First-principles data

Calculations on MgY6Te8 (No. 225) with r2SCAN+rVV10 (remark: metallic, and in good metals electrons carry most of the heat) yield a ratio of bulk to shear moduli (K/G) of 1.83, a longitudinal wave velocity of 4.21 km/s, a transverse sound velocity of 2.37 km/s, an average sound speed v_avg of 2.64 km/s, a ΘD of 251 K and a minimum lattice thermal conductivity of 0.51 W/m-K.
With DFT-r2SCAN, we obtain for ZnIr4B3 (No. 47) (remark: metallic, and in good metals electrons carry most of the heat) a ratio of bulk to shear moduli (K/G) of 2.97, a longitudinal wave velocity of 5.03 km/s, a transverse sound velocity of 2.43 km/s, an average sound speed v_avg of 2.73 km/s, a ΘD of 360 K and a minimum lattice thermal conductivity of 1.1 W/m-K.
Calculations on Sr3PN (No. 221) with r2SCAN+rVV10 yield a ratio of bulk to shear moduli (K/G) of 1.25, a longitudinal wave velocity of 5.34 km/s, a transverse sound velocity of 3.32 km/s, an average sound speed v_avg of 3.66 km/s, a ΘD of 370 K and a minimum lattice thermal conductivity of 0.77 W/m-K.
With r2SCAN+rVV10, we obtain for Ni5AsSe2 (No. 139) (remark: metallic, and in good metals electrons carry most of the heat) a ratio of bulk to shear moduli (K/G) of 1.83, a longitudinal wave velocity of 3.55 km/s, a transverse sound velocity of 2.00 km/s, an average sound speed v_avg of 2.22 km/s, a ΘD of 272 K and a minimum lattice thermal conductivity of 0.71 W/m-K.
Calculations on AlHf6N (No. 148) with DFT-r2SCAN (remark: metallic, and in good metals electrons carry most of the heat) yield a ratio of bulk to shear moduli (K/G) of 2.26, a longitudinal wave velocity of 4.15 km/s, a transverse sound velocity of 2.19 km/s, an average sound speed v_avg of 2.45 km/s, a ΘD of 272 K and a minimum lattice thermal conductivity of 0.66 W/m-K.
With DFT-r2SCAN, we obtain for thulium oxysulfide (Tm2O2S) (No. 164) a ratio of bulk to shear moduli (K/G) of 1.78, a longitudinal wave velocity of 5.31 km/s, a transverse sound velocity of 3.01 km/s, an average sound speed v_avg of 3.35 km/s, a ΘD of 400 K and a minimum lattice thermal conductivity of 1.0 W/m-K.
Calculations on Ag3FeTi8 (No. 123) with DFT-r2SCAN (remark: metallic, and in good metals electrons carry most of the heat) yield a ratio of bulk to shear moduli (K/G) of 2.08, a longitudinal wave velocity of 5.72 km/s, a transverse sound velocity of 3.09 km/s, an average sound speed v_avg of 3.45 km/s, a ΘD of 405 K and a minimum lattice thermal conductivity of 1.0 W/m-K.
Calculations on RhCo2Ti3 (No. 123) with DFT-r2SCAN (remark: metallic, and in good metals electrons carry most of the heat) yield a ratio of bulk to shear moduli (K/G) of 2.30, a longitudinal wave velocity of 6.19 km/s, a transverse sound velocity of 3.25 km/s, an average sound speed v_avg of 3.63 km/s, a ΘD of 450 K and a minimum lattice thermal conductivity of 1.2 W/m-K.
Calculations on Ag2Mn2FeP3O12 (No. 5) with r2SCAN+U yield a ratio of bulk to shear moduli (K/G) of 2.82, a longitudinal wave velocity of 6.14 km/s, a transverse sound velocity of 3.01 km/s, an average sound speed v_avg of 3.38 km/s, a ΘD of 446 K and a minimum lattice thermal conductivity of 1.3 W/m-K.
With r2SCAN+rVV10, we obtain for SrBa2Te3 (No. 164) a ratio of bulk to shear moduli (K/G) of 1.70, a longitudinal wave velocity of 3.46 km/s, a transverse sound velocity of 1.99 km/s, an average sound speed v_avg of 2.21 km/s, a ΘD of 191 K and a minimum lattice thermal conductivity of 0.35 W/m-K.
In experiments on La7Ir3 (P63mc), the Debye temperature is 163 K (hexagonal Th7Fe3-type, single crystal, calorimetric, heat capacity fit above Tc). Calculations on La7Ir3 (P63mc) with DFT-r2SCAN (remark: metallic, and in good metals electrons carry most of the heat) yield a ratio of bulk to shear moduli (K/G) of 3.14, a longitudinal wave velocity of 2.88 km/s, a transverse sound velocity of 1.36 km/s, an average sound speed v_avg of 1.53 km/s, a ΘD of 147 K and a minimum lattice thermal conductivity of 0.33 W/m-K.
Calculations on Bi4CaSr (No. 6) with r2SCAN+rVV10 (remark: metallic, and in good metals electrons carry most of the heat) yield a ratio of bulk to shear moduli (K/G) of 1.89, a longitudinal wave velocity of 2.78 km/s, a transverse sound velocity of 1.55 km/s, an average sound speed v_avg of 1.72 km/s, a ΘD of 162 K and a minimum lattice thermal conductivity of 0.32 W/m-K.
With r2SCAN+rVV10, we obtain for C18H20CuN6O8 (No. 2) a ratio of bulk to shear moduli (K/G) of 2.33, a longitudinal wave velocity of 4.81 km/s, a transverse sound velocity of 2.51 km/s, an average sound speed v_avg of 2.81 km/s, a ΘD of 406 K and a minimum lattice thermal conductivity of 1.3 W/m-K.
Calculations on Y3Pd3In2Sn (Amm2) with DFT-r2SCAN (remark: metallic, and in good metals electrons carry most of the heat) yield a ratio of bulk to shear moduli (K/G) of 2.52, a longitudinal wave velocity of 4.34 km/s, a transverse sound velocity of 2.21 km/s, an average sound speed v_avg of 2.48 km/s, a ΘD of 264 K and a minimum lattice thermal conductivity of 0.63 W/m-K.
With DFT-r2SCAN, we obtain for Al3Zn8La3 (No. 71) (remark: metallic, and in good metals electrons carry most of the heat) a ratio of bulk to shear moduli (K/G) of 1.83, a longitudinal wave velocity of 4.53 km/s, a transverse sound velocity of 2.55 km/s, an average sound speed v_avg of 2.83 km/s, a ΘD of 312 K and a minimum lattice thermal conductivity of 0.73 W/m-K.
With DFT-r2SCAN, we obtain for Ti6ZnAl (P4/mmm) (remark: metallic, and in good metals electrons carry most of the heat) a ratio of bulk to shear moduli (K/G) of 1.70, a longitudinal wave velocity of 6.34 km/s, a transverse sound velocity of 3.64 km/s, an average sound speed v_avg of 4.05 km/s, a ΘD of 474 K and a minimum lattice thermal conductivity of 1.2 W/m-K.